DFT results

ScNiCu [Imma], helium interstitial
functional: r²SCAN
binding energy of one added He atom: -2.68 eV
volume that one added He atom takes up: 7.4 Å³
change of the cell's net moment with one He atom added: 0.00 μB

BaAg$_2$AlF$_8$ [P-1]
functional: r²SCAN
field gradient Vzz (Al): 0.36 ×10²¹ V/m²
field gradient's asymmetry (Al): 0.99
quadrupole coupling size (Al): 1.28 MHz
highest NQR line (Al): 0.340 MHz

Y$_5$PdAl$_4$ [P4/mmm]
functional: r²SCAN
electrons per atom (filled shells, Y 4d): 2.2
band centre from the Fermi level (filled shells, Y 4d): -2.18 eV
electrons per atom (filled shells, Pd 4d): 9.3
band centre from the Fermi level (filled shells, Pd 4d): -3.38 eV
electrons per atom (filled shells, Al 3p): 2.2
band centre from the Fermi level (filled shells, Al 3p): -2.24 eV

CuScS2 [P3m1]
functional: r²SCAN
hole mass (in the ab plane): 0.78 m_e
hole mass (along c): 0.88 m_e

Ag$_2$S$_3$ [Fdd2], holes in the valence band
functional: r²SCAN with spin–orbit coupling
remark: The undoped crystal's own electrons and holes change the coefficient by 10 μV/K or more up to 10¹⁸ per cm³ at 900 K, and the second set's often at heavier doping and lower temperature too. Those values hang on the gap, and on giving electrons and holes the same relaxation time. r2SCAN usually makes a gap too narrow. HSE06 gives these bands a gap of 1.71 eV
Seebeck coefficient at 900 K (doping 1e+18 per cm³): 527 μV/K
Seebeck coefficient at 900 K (doping 1e+19 per cm³): 381 μV/K
Seebeck coefficient at 900 K (doping 1e+20 per cm³): 195 μV/K
Seebeck coefficient at 900 K (doping 1e+21 per cm³): 62 μV/K

Cd4BeTe5 [I-4], electrons
functional: r²SCAN with spin–orbit coupling
Seebeck coefficient at 900 K (doping 1e+18 per cm³): -374 μV/K
Seebeck coefficient at 900 K (doping 1e+19 per cm³): -190 μV/K
Seebeck coefficient at 900 K (doping 1e+20 per cm³): -80 μV/K

PdAgZn5 [Imma]
functional: r²SCAN
colour CIELAB (L*): 83
colour CIELAB (a*): 1
colour CIELAB (b*): 0.00
colour CIELAB (C*): 1

hexagonal GaN, sulfur–iron complex ($\mathrm{S_{N}}$–$\mathrm{Fe_{Ga}}$)
functional: HSE
net spin moment (charge +1): 5 μB
net spin moment (charge 0): 4 μB

MgMn3CrO8 [Cm]
functional: r²SCAN+U
mean Bader charge (Mg): 1.76 e
mean Bader charge (Mn): 1.93 e
mean Bader charge (Cr): 1.85 e
mean Bader charge (O): -1.17 e

Zr2Zn2Sn [Cmmm]
functional: PET-OMat-S (machine-learned potential)
lowest optical phonon at the zone centre (negative if imaginary): 78.32 cm⁻¹

PrAsSe [P4/nmm]
functional: r²SCAN
band centre from the Fermi level (filled shells, Se 4p): -2.04 eV

Bi6TeO12 [R-3], (14-50) surface, ending in 2 Bi (out of Bi6TeO4) over 2 O, 2 O, Bi4TeO4 (out of Bi6TeO4) and 2 O
functional: r²SCAN
tensile surface stress averaged over directions: 0.5 N/m

orthorhombic MnP [Pnma]
functional: r²SCAN
volume: 12.3 Å³/atom
experiment: volume 12.34 Å³/atom (diffraction)

C$_{11}$H$_{14}$O$_4$ [P2$_1$]
functional: HSE
calculated least direct gap: 5.40 eV
calculated band gap with spin-orbit coupling: 5.36 eV

ScMg2Au2 [Pmmn]
functional: r²SCAN
interband ε2 (3 eV): 8.3
interband ε2 (5 eV): 5.5

1L-HfSe$_2$ contacted by RuO$_2$(110)
functional: r²SCAN+rVV10 with HSE06 band edges
remark: this method failed a lab check: a barrier's change between two contacts, against spectra
electron barrier: 0.743 eV
hole barrier: 0.393 eV